| Compound | Space group | Theory | Remark | Bulk over shear modulus | Longitudinal sound speed [km/s] | Transverse sound speed [km/s] | Mean sound speed [km/s] | Debye temperature [K] | Minimum lattice thermal conductivity [W/(m K)] | experimental value |
|---|---|---|---|---|---|---|---|---|---|---|
| ZrWB2 (zirconium tungsten boride) | No. 38 | DFT (r2SCAN) | metallic, and in good metals electrons carry most of the heat | 1.37 | 6.89 | 4.20 | 4.63 | 608 | 1.7 | - |
| AlN (aluminum nitride) | No. 136 | DFT (r2SCAN) | - | 1.82 | 10.5 | 5.89 | 6.55 | 882 | 2.5 | AlN (P63mc): longitudinal speed of sound = 10400 m/s, or 10.4 km/s (single crystal, thickness extensional mode), transverse speed of sound = 6.27 km/s (typical polycrystalline ceramic, density 3.23 g/cm3), mean speed of sound = 7.092 km/s (single crystal, average of measured single-crystal elastic constants); AlN (wurtzite, P63mc): Debye temperature = 950 K (0 K, calorimetric) |
| La5In2Te2 (lanthanum indium telluride) | No. 64 | r2SCAN+rVV10 | metallic, and in good metals electrons carry most of the heat | 2.39 | 3.43 | 1.77 | 1.99 | 184 | 0.38 | - |
| YPtSi2 (yttrium platinum silicide) | No. 71 | DFT (r2SCAN) | metallic, and in good metals electrons carry most of the heat | 1.80 | 5.55 | 3.14 | 3.49 | 397 | 0.96 | - |
| Ca-La-In compound CaLa3In12 | No. 123 | DFT (r2SCAN) | metallic, and in good metals electrons carry most of the heat | 1.82 | 3.53 | 1.99 | 2.21 | 220 | 0.47 | - |
| (C2H5N4)(NO3) | No. 9 | r2SCAN+rVV10 | - | 2.32 | 4.06 | 2.13 | 2.38 | 338 | 1.1 | - |
| CuInTiS3 | P21/m | DFT (r2SCAN) | - | 1.72 | 3.93 | 2.25 | 2.50 | 273 | 0.63 | - |
| Zr-Mn-Fe compound Zr5MnFe4 | No. 123 | DFT (r2SCAN) | metallic, and in good metals electrons carry most of the heat | 2.40 | 4.84 | 2.51 | 2.81 | 326 | 0.84 | - |
| Ti2CrSi6 | C222 | DFT (r2SCAN) | metallic, and in good metals electrons carry most of the heat | 1.19 | 8.92 | 5.62 | 6.18 | 779 | 2.0 | - |
| Nb-Pd-Al compound NbPd5Al4 | No. 123 | DFT (r2SCAN) | metallic, and in good metals electrons carry most of the heat | 2.81 | 5.62 | 2.76 | 3.10 | 378 | 1.0 | - |
| BiAuS2 | Cm | r2SCAN+rVV10 | - | 2.37 | 2.39 | 1.24 | 1.39 | 143 | 0.32 | - |
| Sc-Mg-Zn compound Sc3MgZn8 | No. 160 | DFT (r2SCAN) | metallic, and in good metals electrons carry most of the heat | 1.69 | 5.22 | 3.00 | 3.34 | 391 | 0.97 | - |
| Ca-Pd-Ag compound Ca5PdAg4 | No. 123 | DFT (r2SCAN) | metallic, and in good metals electrons carry most of the heat | 2.30 | 3.70 | 1.94 | 2.17 | 223 | 0.50 | - |
| C13H9NO4 | No. 2 | r2SCAN+rVV10 | - | 2.88 | 3.73 | 1.82 | 2.04 | 290 | 0.94 | - |
| Ca2TiWO6 | P21/c | r2SCAN+U | - | 2.15 | 7.21 | 3.86 | 4.31 | 567 | 1.6 | - |
| CaRhZnGe2 (calcium rhodium zinc germanide) | No. 119 | DFT (r2SCAN) | metallic, and in good metals electrons carry most of the heat | 2.45 | 4.69 | 2.41 | 2.70 | 306 | 0.77 | - |
| Sc2MgFeC | P4/mmm | DFT (r2SCAN) | metallic, and in good metals electrons carry most of the heat | 1.34 | 7.18 | 4.39 | 4.85 | 570 | 1.4 | - |
| LaCu4Ge2 (lanthanum copper germanide) | No. 65 | DFT (r2SCAN) | metallic, and in good metals electrons carry most of the heat | 2.02 | 4.77 | 2.61 | 2.91 | 341 | 0.86 | - |
| Sc-Mg-Hf compound ScMgHf2 | No. 99 | DFT (r2SCAN) | metallic, and in good metals electrons carry most of the heat | 1.71 | 4.04 | 2.32 | 2.58 | 270 | 0.60 | - |
| TiMoP (titanium molybdenum phosphide) | No. 189 | DFT (r2SCAN) | metallic, and in good metals electrons carry most of the heat | 1.85 | 7.46 | 4.18 | 4.66 | 571 | 1.5 | - |
| Y5TeSe4 | No. 12 | r2SCAN+rVV10 | metallic, and in good metals electrons carry most of the heat | 2.32 | 4.64 | 2.43 | 2.71 | 278 | 0.62 | - |
| Hf-Zr-Mn compound Hf2ZrMn9 | No. 166 | DFT (r2SCAN) | metallic, and in good metals electrons carry most of the heat | 1.08 | 4.64 | 2.99 | 3.28 | 391 | 0.95 | - |
| YScCF2 | P3m1 | DFT (r2SCAN) | - | 1.76 | 6.94 | 3.95 | 4.39 | 551 | 1.5 | - |
| Zr2MnIr4Si3 | P-4m2 | DFT (r2SCAN) | metallic, and in good metals electrons carry most of the heat | 3.30 | 5.14 | 2.39 | 2.69 | 318 | 0.87 | - |
| C12H12BIN8Pb | No. 2 | r2SCAN+rVV10 | - | 2.41 | 2.84 | 1.47 | 1.64 | 215 | 0.62 | - |
| LaPd6As4 (lanthanum palladium arsenide) | No. 187 | DFT (r2SCAN) | metallic, and in good metals electrons carry most of the heat | 4.74 | 4.26 | 1.73 | 1.96 | 225 | 0.64 | - |
| Al2Ir2CoFeZr2 | No. 115 | DFT (r2SCAN) | metallic, and in good metals electrons carry most of the heat | 1.93 | 5.71 | 3.16 | 3.52 | 426 | 1.1 | - |
| Mo2SeS3 | No. 156 | r2SCAN+rVV10 | - | 1.46 | 4.45 | 2.66 | 2.95 | 331 | 0.77 | - |
| Co-Rh-Ir-Pt compound Co2Rh2IrPt2 | No. 12 | DFT (r2SCAN) | metallic, and in good metals electrons carry most of the heat | 2.34 | 4.97 | 2.59 | 2.90 | 361 | 0.99 | - |
| In2MgGeN4 | No. 121 | DFT (r2SCAN) | - | 2.14 | 6.44 | 3.45 | 3.86 | 481 | 1.3 | - |
| La2Au6Al | P-3m1 | DFT (r2SCAN) | metallic, and in good metals electrons carry most of the heat | 4.13 | 3.22 | 1.38 | 1.56 | 166 | 0.43 | - |
| SbF3 | No. 19 | DFT (r2SCAN) | - | 1.45 | 2.37 | 1.42 | 1.57 | 185 | 0.45 | - |